hexagonal LaBr3 (P63/m): calculated and measured properties

Density: calculated: DFT-PBE 4.865 g/cm³; DFT (r2SCAN) 4.94 g/cm³; hybrid DFT (HSE06) 4.943 g/cm³; r2SCAN+rVV10 5.08 g/cm³; DFT-PBEsol 5.201 g/cm³ | measured: 5.1 g/cm³; 5.07 g/cm³ (given as specific gravity); 5.057 g/cm³ (298 K)
Volume: calculated: MACE-MPA-0+D3(BJ) (machine-learned potential) 30.53 Å³/atom; DFT (r2SCAN) 31.83 Å³/atom; hybrid DFT (HSE06) 31.74 Å³/atom; BEEF-vdW 32.73 Å³/atom; PET-OMATPES (a learned potential that was trained on r2SCAN), at its own relaxed structure and not DFT's 31.72 Å³/atom; HSEsol 30.5 Å³/atom; r2SCAN+D3 31.08 Å³/atom; DFT-PBEsol 30.23 Å³/atom; revPBE+D3 30.39 Å³/atom; HSE06+D3 29.77 Å³/atom; vdW-DF3-opt2 30.48 Å³/atom; DFT-PBE 32.29 Å³/atom; DFT (LDA) 29.05 Å³/atom; PBE0 31.73 Å³/atom | measured: 30.98 Å³/atom (diffraction)
Entropy at 300 K: calculated: DFT-PBEsol 173.1 J/(K mol LaBr3) | measured: 177.82 J/(mol K) (standard entropy, 298 K); 182 J/(mol K) (standard entropy, hexagonal, 298 K)